Calculated properties

1. RaZnCm2S5 [I4/mcm]: r²SCAN cell volume per atom 23 Å³/atom
2. chalcopyrite ZnGeAs2 [I-42d]: HSE06+D3 cell volume per atom 22 Å³/atom [measured: volume = 22.40 Å³/atom (diffraction)]
3. A15 Ti3Pd: PBEsol cell volume per atom 16 Å³/atom
4. CdMgSTe [Pmm2]: PBEsol cell volume per atom 28 Å³/atom
5. AgHg2AlS4 [I-42m, No. 121]: PET-OMat-S+D3(BJ) (machine-learned potential) cell volume per atom 23 Å³/atom
6. rock-salt BaS [Fm-3m]: BLYP cell volume per atom 35 Å³/atom [measured: volume = 32.58 Å³/atom (diffraction)]
7. Rb2HgPdI6 [I4/mmm]: r2SCAN+rVV10 cell volume per atom 40 Å³/atom
8. FePt3Co8 [P2/m, No. 10]: PET-OMat-S (machine-learned potential) cell volume per atom 12 Å³/atom